Calculated properties

formula & space group & system & experimental value & method & remark & highest Γ-point phonon frequency [1/cm] \\
\hline
monoclinic Rb$_{4}$HClBr$_{2}$ & P2/m, monoclinic & - & - & HSE06 hybrid DFT & without LO-TO splitting & 448 \\
NaAgLiSb & P63mc & +1% biaxial strain in the (0001) plane, other dimensions held & - & GGA-PBEsol & without LO-TO splitting & 319 \\
MgLi2SnTe4 & I-4 & at 1 GPa & - & r2SCAN meta-GGA & without LO-TO splitting & 341 \\
cubic CuAl & Pm$\bar{3}$m, cubic & (001) plane strained biaxially by +0.8% & - & HISS & without LO-TO splitting & 248 \\
trigonal La$_{2}$Zn$_{3}$NiAl$_{2}$ & P3m1, trigonal & - & - & GGA-PBEsol & without LO-TO splitting & 307 \\
NiSeO3·2H2O & P21/c & - & - & r²SCAN+U & without LO-TO splitting & 3599 \\
cubic MgZnIn$_{2}$F$_{6}$ & Fm$\bar{3}$m, cubic & - & - & r2SCAN meta-GGA & without LO-TO splitting & 463 \\
orthorhombic Ba$_{2}$Pd$_{2}$SiGe$_{5}$ & Amm2, orthorhombic & sheared by +3.6% between the [010] and [100] axes & - & r2SCAN meta-GGA & without LO-TO splitting & 268 \\
hexagonal Al$_{5}$C$_{3}$N & P6$_{3}$mc, hexagonal & (0001) plane strained biaxially by +2% & unstrained Al5C3N (P63mc): highest zone-centre phonon = 855 cm⁻¹ (powder, Raman backscattering) & r2SCAN meta-GGA & without LO-TO splitting & 895 \\
hexagonal BiTa$_{7}$O$_{19}$ & P$\bar{6}$c2, hexagonal & - & - & r2SCAN meta-GGA & without LO-TO splitting & 992 \\
tetragonal HfSc$_{3}$Ga$_{4}$Sb$_{4}$ & I4mm, tetragonal & fixed HfTi$_{3}$Ga$_{4}$Sb$_{4}$ cell & - & PET-MAD-S 1.6 (machine-learned potential) & without LO-TO splitting & 321 \\
LiGa(NH2)4 & P21 & - & - & r²SCAN+rVV10 & without LO-TO splitting & 3569 \\
orthorhombic KHg$_{2}$(SO$_{3}$)Cl$_{3}$ & Cmc2$_{1}$, orthorhombic & - & - & r²SCAN+rVV10 & without LO-TO splitting & 1214 \\
rhombohedral ordered GaTe$_{0.5}$S$_{0.5}$ & R3m, rhombohedral & - & - & rev-vdW-DF2 & without LO-TO splitting & 294 \\
Mg2Mn2Ta2O9 & P-3c1 & - & - & r²SCAN+U & without LO-TO splitting & 800 \\
triclinic NiRh$_{2}$F$_{12}$ & P$\bar{1}$, triclinic & - & - & r²SCAN+U+rVV10 & without LO-TO splitting & 715 \\
tetragonal RuCoNiAl$_{3}$ & P4mm, tetragonal & (110) plane strained biaxially by -2% & - & GGA-PBEsol & without LO-TO splitting & 420 \\
AuAg2Zn & I4/mmm & - & - & GGA-PBEsol & without LO-TO splitting & 166 \\
Au2PrSi2 & I4/mmm, No. 139 & - & - & r2SCAN meta-GGA & without LO-TO splitting & 422 \\
cadmium germanium diphosphide chalcopyrite & - & - & - & HSEsol & without LO-TO splitting & 403 \\
PbSi2CGe2 & Imm2 & - & - & GGA-PBEsol & without LO-TO splitting & 922 \\
trigonal CsPbGaCl$_{6}$ & P312, trigonal & - & - & MACE-MPA-0+D3(BJ) (machine-learned potential) & without LO-TO splitting & 274 \\
tetragonal ordered AlP$_{0.5}$As$_{0.5}$ & P$\bar{4}$m2, tetragonal & - & - & GGA-PBEsol & without LO-TO splitting & 437 \\
tetragonal In$_{2}$AlAsSb$_{2}$ & I$\bar{4}$m2, tetragonal & (001) plane strained biaxially by +1.5% & - & GGA-PBEsol & without LO-TO splitting & 308 \\